Simulation summary

[r2SCAN meta-GGA] Cu2Al2SeSTe2 (C2), -1.5% uniaxial strain along [010] (remark: doubtful): static dielectric constant = 9.6
[r²SCAN+D3(BJ)] alpha-lithium oxide: static dielectric constant = 6.6; vs measured: static permittivity 8.06 (by infrared reflectivity, on a single crystal)
[r2SCAN meta-GGA] Mg4ZnCdS6 (C2/m), at 15 GPa: static dielectric constant = 13.2
[r²SCAN+U and HSE06] Ca2MnNbO6 (P2_1/c, No. 14): static dielectric constant = 29.4
[DFT (PBEsol)] Rb2Sn2O3 (R-3m, No. 166), under +3.6% shear between [1-100] and [0001] (remark: doubtful): static dielectric constant = 10.8
[r²SCAN and r²SCAN+rVV10] MoO2Cl2·H2O (Pmn2_1, No. 31): static dielectric constant = 6.2
[r²SCAN and PBEsol+U] BaRuO3 (barium ruthenate) (P3m1, No. 156): static dielectric constant = 29.5
[r²SCAN+U and HSE06] BaVF5 (C2/c, No. 15): static dielectric constant = 6.5
[DFT (PBEsol)] LiLa2AuO2Se2 (P-4m2), +1.6% biaxial strain in the (001) plane (remark: doubtful): static dielectric constant = 23.6
[DFT-LDA] Ga2Al2P3As (P3m1, No. 156) (remark: doubtful): static dielectric constant = 11.9
[r²SCANh] BiNbO4 (bismuth niobate) (Cc, No. 9): static dielectric constant = 65.6; vs measured: BiNbO4 (Pnna): static permittivity 42 (with 0.75 wt% of V₂O₅ added, by microwave dielectric measurement, on a polycrystal over 94% dense)
[DFT (PBEsol)] ordered Sn0.5Si2.5N4 (I-4, No. 82), constrained to the GeSi5N8 lattice: static dielectric constant = 11.3
[PBEsol+U] pyrochlore yttrium ruthenate: static dielectric constant = 19.7
[DFT (PBEsol)] BSiPN4 (R3, No. 146): static dielectric constant = 6.8
[PBEsol+U] Ca3Cu2O5 (Immm, No. 71): static dielectric constant = 16.5
[r²SCAN and r²SCAN+rVV10] anticotunnite rubidium sulfide: static dielectric constant = 8.0
[r²SCAN+U and HSE06] BaMn2Si2O7 (C2/c, No. 15): static dielectric constant = 10.2
[r2SCAN meta-GGA] NaScSTe (Cc, No. 9): static dielectric constant = 12.6
[DFT (PBEsol)] InGa6N7 (R3m) (remark: doubtful): static dielectric constant = 11.5
[r²SCAN+U and HSE06] TiV2MoO6 (R3, No. 146): static dielectric constant = 20.9
[r²SCAN and HSE06] LiRuF6 (R-3, No. 148): static dielectric constant = 5.9
[r2SCAN meta-GGA] KInW2O8 (potassium indium tungstate) (P-3m1, No. 164): static dielectric constant = 6.2
[DFT (PBEsol)] Na2I3BrF2 (I4mm, No. 107) (remark: doubtful): static dielectric constant = 8.3
[DFT (PBEsol)] InScAl3N5 (R3m), +2.4% uniaxial strain along [0001]: static dielectric constant = 10.9